composition, source, volume of the unit cell
"SmCoSi (P4/nmm, 6 atoms per cell)", lab-measured, "109 Å³, or 18.16 Å³ per atom"
"Sc2CdS4 (Fd-3m, 56 atoms per cell, experimental value from ICSD)", lab-measured, "1234 Å³, or 22.04 Å³ per atom"